DFT results

| Crystal | Symmetry | System | Functional | net magnetization [μB/atom] | lab value |
|---|---|---|---|---|---|
| monoclinic U<sub>2</sub>(PO<sub>4</sub>)<sub>3</sub> | Cc, #9 | - | r2SCAN+U | 0.18 | - |
| Pt(SO4)2 | P21/c | - | r2SCAN+rVV10 | 0.09 | - |
| monoclinic Cd<sub>2</sub>ZnSe<sub>3</sub> | Cc, #9 | - | r2SCAN+rVV10 | 0.00 | - |
| monoclinic NiRh<sub>2</sub>Se<sub>4</sub> | C2/m, #12 | - | DFT (r2SCAN) | 0.00 | - |
| trigonal TaB<sub>6</sub> | P3m1, #156 | - | DFT (r2SCAN) | 0.00 | - |
| tetragonal MnIrCoAl | P4/nmm, #129 | +2.4% uniaxial strain along [001] | r2SCAN+SOC | 1.12 | - |
| monoclinic CrHfNb<sub>10</sub>Te<sub>16</sub> | Pm, #6 | - | DFT (r2SCAN) | 0.00 | - |
| cubic CrTe<sub>2</sub> | Pa-3, #205 | - | DFT (LDA) | 0.86 | CrTe2 (P-3m1): saturation moment per atom 0.5667 μB |